We ran HSE06 on cubic cesium thorium iodide (Cs2ThI6) [Fm-3m, cubic] and found that its computed band gap is 3.8 eV.
When monoclinic rubidium sodium vanadium selenide (RbNaVSe3) [C2/c, monoclinic] is calculated with r2SCAN+rVV10, the computed band gap is 0.6 eV.
When half-Heusler zirconium nickel tin is calculated with r2SCANh, the computed band gap is 0.9 eV. Experiment gives ZrNiSn (F-43m) a band gap of 0.46 eV (activation of high-temperature resistivity).
When SnAsBr [P3m1] is calculated with HSE06, the computed band gap is 1.9 eV.
We ran PBE0@PBE on antifluorite potassium selenide [Fm-3m, cubic] (at 1 GPa) and found that its computed band gap is 3.9 eV.
When tetragonal tantalum molybdenum nitride (TaMoN) [P4/nmm, tetragonal] is calculated with LDA, the computed band gap is 0.0 eV.
When α-lithia (at 8 GPa) is calculated with RPBE, the computed band gap is 5.2 eV. As measured, Li2O (Fm-3m) at ambient pressure has a band gap of 8.0 eV.
We ran HSE06 on rhombohedral potassium erbium telluride (KErTe2) [R-3m, rhombohedral] (remark: 4f levels left out) and found that its computed band gap is 2.0 eV.
We ran r2SCAN+rVV10 on cubic barium lead sulfide (BaPb3S4) [Pm-3m, cubic] and found that its computed band gap is 0.9 eV.
We ran GW (G0W0 from r2SCAN) on hexagonal lithium niobite [P6_3/mmc, hexagonal] (start: r²SCAN) and found that its computed band gap is 2.4 eV.
We ran GGA-PBE on monoclinic BiTaS2Se2 [Cm, monoclinic] (+3% uniaxial strain along [010]) and found that its computed band gap is 0.0 eV.
We ran HSE06 on tetragonal potassium tin chloride (KSn2Cl5) [I4/mcm, tetragonal] and found that its computed band gap is 3.7 eV.
We ran r²SCAN on cubic intermetallic Mg2TlGa [Fm-3m, cubic] and found that its computed band gap is 0.0 eV.
We ran DD-r2SCANH with spin-orbit coupling on monoclinic InTiSBr5 [P2/m, monoclinic] and found that its computed band gap is 3.3 eV.
We ran HSE06 on hexagonal intermetallic RaHgPb [P6_3mc, hexagonal] and found that its computed band gap is 0.0 eV.
When triclinic SnMoO3F2 [P1, triclinic] is calculated with HSE06, the computed band gap is 3.3 eV.